Computed values

Calculations on orthorhombic H4 Ir1 Mg2 (Imm2, No. 44) with DFT-r2SCAN yield a formation energy of -0.3 eV per atom.
Calculations on rock-salt BaS (Fm-3m) with MACE-MPA-0 (machine-learned potential) yield a volume of 34 Å³ per atom. As measured, it has a volume of 32.58 Å³/atom (diffraction).
Calculations on PdTe2 (P-3m1) (+1% uniaxial strain along [1-100]) with MACE-MPA-0 (machine-learned potential) yield a lowest optical phonon at the zone centre (negative if imaginary) of 61.67 cm⁻¹.
Calculations on SnHPO3 (Cc) with DFT-HSE06 yield a calculated band gap of 4.4 eV.
Calculations on SbTeI (C2/m) with DFT-r2SCAN yield an electronic permittivity of 10.87.
With PET-OMat-S (machine-learned potential), we obtain for Y substituting for Ta (next to 3 S and 3 Se) in TaWS2Se2 (P3m1) (1 in 6) (remark: doubtful: it includes the strain energy of another functional's geometry) a substitution energy of 0.1 eV.
With vdW-DF-cx, we obtain for orthorhombic Br2 F4 Pb1 Sn2 (Fmm2, No. 42) a density of 6.01 g/cm³.
With AM05, we obtain for Cu (copper) a calculated band gap of 0.0 eV. Experiment gives it a band gap of 0 eV (a metal, no gap).
Calculations on rhombohedral Cd2 Gd1 K1 Pt5 (R3̄m, No. 166) with DFT-r2SCAN yield a shear modulus of 46 GPa and a Young's modulus of 122 GPa.
Calculations on trigonal S1 Se1 W1 (P3m1, No. 156) with DFT-PBEsol (remark: doubtful: it includes the strain energy of another functional's geometry) yield a formation energy of -0.7 eV per atom.
Calculations on NbAl (I41/amd) with WC yield a density of states within about 0.2 eV of the Fermi level of 0.544 states/eV per atom and a mean Fermi velocity of 4.336 10⁵ m/s.
With PBE0@PBE, we obtain for cubic LiZnN (lithium zinc nitride) (F4̄3m, No. 216) ((111) in-plane biaxial strain of +1.5%) a calculated smallest direct gap of 2.367 eV. In experiments on unstrained LiZnN (F-43m), the band gap is 1.91 eV (at an unstated temperature).
Calculations on monoclinic K1 Li1 Na2 O8 S2 (C2/c, No. 15) with DFT-r2SCAN yield a density of 2.81 g/cm³, an energy above competing phases of 24 meV/atom and a cohesive energy of 4.36 eV/atom.
Calculations on Sr2YBiO6 (Fm-3m) with DFT-r2SCAN yield a density of 6.18 g/cm³, an energy above competing phases of 93 meV/atom and a cohesive energy of 5.28 eV/atom.
With r²SCAN+rVV10, we obtain for monoclinic Bi1 K1 O2 (C2/c, No. 15) a density of 6.31 g/cm³, an energy above competing phases of -46 meV/atom and a cohesive energy of 3.84 eV/atom.
With DFT-r2SCAN, we obtain for orthorhombic In4 Pt1 Sr1 (Cmcm, No. 63) a highest vibration at Γ, without the longitudinal shift of 176 cm⁻¹, a lowest optical vibration of 41 cm⁻¹ and a frequency of Sr in step with its own copies of 111 cm⁻¹.
Calculations on ScZrGe3 (Pmmn) with DFT-r2SCAN yield a volume of 19 Å³ per atom.
With DFT-PBE, we obtain for trigonal Mn5 Nb5 Si6 (P31m, No. 157) (under 4 GPa pressure) a magnetic moment of 0.5 μB per atom.
With DFT-r2SCAN, we obtain for HfTa2W2C5 (P63/mmc) a magnetic moment of 0.0 μB per atom.
With PBE0, we obtain for rhombohedral B2 Ge1 O6 Sr1 (R3̄, No. 148) a magnetic moment of 0.0 μB per atom.
With DFT-r2SCAN, we obtain for CsRuWO6 (Imma) a largest atomic moment of 1.37 μB, a magnetisation of 0.00 T and a lead of parallel spins over the best other order of -54.5 meV per magnetic atom.
Calculations on high-temperature monoclinic bismuth(III) phosphate with PET-OMat, on slabs that it relaxed and DFT didn't yield a mean surface energy of the equilibrium shape, from slabs that a learned potential alone relaxed of 0.38 J/m², a share of the equilibrium shape on its main form of face, from slabs that a learned potential alone relaxed of 38 %, a flatness of the equilibrium shape, from slabs that a learned potential alone relaxed of 1.02, an elongation of the equilibrium shape, from slabs that a learned potential alone relaxed of 1.31 and a sphericity of the equilibrium shape, from slabs that a learned potential alone relaxed of 0.83.
With DFT-PBEsol, we obtain for corundum-type indium(III) oxide (R3̄c, No. 167) (remark: doubtful) a static dielectric constant of 13.
Calculations on the (010) surface of Hf4NbC3N2 (Imm2) (4.5 Å film) with DFT-r2SCAN (remark: doubtful) yield a density of states within about 0.2 eV of the Fermi level of 0.194 states/eV per atom.
Calculations on cubic ScB (scandium monoboride) (Pm3̄m, No. 221) with DFT-r2SCAN yield a formation energy of 0.0 eV per atom.
With GFN1-xTB (tight binding), we obtain for tetragonal C5 Pb1 Si4 (I4̄, No. 82) an elastic Debye temperature of 685.9 K.
Calculations on trigonal Cs₂HfCl₆ (cesium hexachlorohafnate) (P3̄m1, No. 164) with r²SCAN+rVV10 yield a highest vibration at Γ, without the longitudinal shift of 332 cm⁻¹, a strongest Raman line between 120 and 400 cm⁻¹ of 165 cm⁻¹, a scattering efficiency of the strongest Raman line between 120 and 400 cm⁻¹ of 108.5 10⁻⁹ per cm and steradian, a scattering efficiency of all the Raman lines between 120 and 400 cm⁻¹, longitudinal ones aside of 288.8 10⁻⁹ per cm and steradian and a share of the strongest Raman line between 120 and 400 cm⁻¹ in the spectrum's area of 31 %.
With DFT-PBEsol, we obtain for cubic As1 P3 Y4 (Pm3̄m, No. 221) a bulk modulus of 89 GPa.
Calculations on tetragonal SrS₃ (strontium trisulfide) (P4̄2₁m, No. 113) with r²SCAN+rVV10 yield a magnetic moment of 0.0 μB per atom.
With DFT-PBEsol, we obtain for antiperovskite Sr₃NSb (Pm3̄m, No. 221) a bulk modulus of 50 GPa.
With DFT-r2SCAN, we obtain for monoclinic LuTaO₄ (lutetium tantalate) (P2₁, No. 4) an energy above competing phases of 60 meV/atom.
With DFT-r2SCAN, we obtain for tetragonal H3 Mo2 (P4̄m2, No. 115) a magnetic moment of 0.0 μB per atom.